r²SCAN+D3(BJ) predicts that BeS (P-3m1) (-3% biaxial strain in the (0001) plane) has an energy relative to the unstrained structure of 20.96 meV per atom and an average in-plane normal stress (+ tensile, − compressive) of -7.611 GPa.

r²SCAN gives calcium copper zirconium sulfide (Ca$_{2}$Cu$_{2}$ZrS$_{5}$) (No. 12) a Ca a-axis RMS displacement at 298 K of 0.112 Å, a root-mean-square displacement of calcium atoms along b at 298 K of 0.092 Å, a Ca c-axis RMS displacement at 298 K of 0.161 Å, a Cu a-axis RMS displacement at 298 K of 0.110 Å, a root-mean-square displacement of copper atoms along b at 298 K of 0.114 Å and a Cu c-axis RMS displacement at 298 K of 0.105 Å.

HSE06 predicts that C14H10F3NO (P-1) has a computed E$_{g}$ (direct) of 3.95 eV and a bandgap calculated with spin–orbit coupling (SOC) of 3.85 eV.

PBEsol gives BaRh$_{2}$GeAs (No. 107) ((001) biaxial strain, ε = +1.5%) (remark: without LO-TO splitting) a highest optical phonon frequency at Γ of 253 1/cm.

r²SCAN gives PbCdGeO$_{5}$ (No. 15) an E above hull of 27 meV per atom, a crystal binding energy relative to isolated atoms of 4.11 eV atom⁻¹, a theoretical density of 7.26 g/cm³ and an energy of formation including the spin-orbit interaction of -1.334 eV atom⁻¹.

r²SCAN with HSE06 band edges gives a Hᵢ center in ThRb₂F₆ (P-62m) (under the most favorable growth conditions for the defect) a formation energy in the +1 charge state with the Fermi level at the valence band maximum of -3.25 eV, a formation energy in the 0 charge state with the Fermi level at the valence band maximum of 3.21 eV and a formation energy in the -1 charge state with the Fermi level at the valence band maximum of 8.60 eV.

r²SCAN + spin-orbit coupling gives calcium lanthanum oxide (CaLa$_{2}$O$_{4}$) (No. 227) a valence-band spin splitting of 0.00 meV, a spin-splitting coefficient α$_{VB}$ of 0.00 eV Å, a conduction-band spin splitting Δ$_{c}$ of 0.00 meV and a conduction-band spin-splitting coefficient α of 0.00 eV Å.

r²SCAN gives D023-ZrGa3 (I4/mmm) (wavelength: 1550, thickness: 10) a lowest plasma energy ħω_p over all polarisations of 3.68 eV, an ω$_{p}$,mid/ω$_{p}$,max (principal values) of 1, a R(1550 nm) of 72 %, a plasmonic figure of merit −ε′/ε″ at 1550 nm of 0.24, a L* value of 81 and a CIELAB a* of -1.

r²SCAN gives intermetallic SrNi$_{2}$Sn (No. 166) a 4d-projected local density of states at the Fermi level per eV per strontium atom of 0.26, a 3d-projected local density of states at the Fermi level per eV per nickel atom of 0.62, a 5s-projected local density of states at the Fermi level per eV per tin atom of 0.021 and a 5p-projected local density of states at the Fermi level per eV per tin atom of 0.46.

r²SCAN gives intermetallic Ti$_{3}$Pd$_{2}$Zn (No. 99) a Fermi-level density of states of 0.66 per eV per atom.

r²SCAN+rVV10 gives non-crystalline Hf$_{0.48}$Sc$_{0.23}$Al$_{0.19}$La$_{0.1}$O$_{1.74}$ (remark: a learned potential made the glass) a constant-volume specific heat (harmonic approximation, 100 K) of 0.141 J/g·K, a constant-volume specific heat (harmonic approximation, 150 K) of 0.217 J/g·K, a constant-volume specific heat (harmonic approximation, 200 K) of 0.277 J/g·K, a constant-volume specific heat (harmonic approximation, 250 K) of 0.323 J/g·K, a constant-volume specific heat (harmonic approximation, 300 K) of 0.357 J/g·K and a constant-volume specific heat (harmonic approximation, 400 K) of 0.400 J/g·K.

r²SCAN predicts that potassium lanthanum oxide (KLaO$_{2}$) (No. 166) has a cell volume per atom of 18.6 Å³/atom. Measurements on it find a volume of 18.49 Å³/atom (diffraction).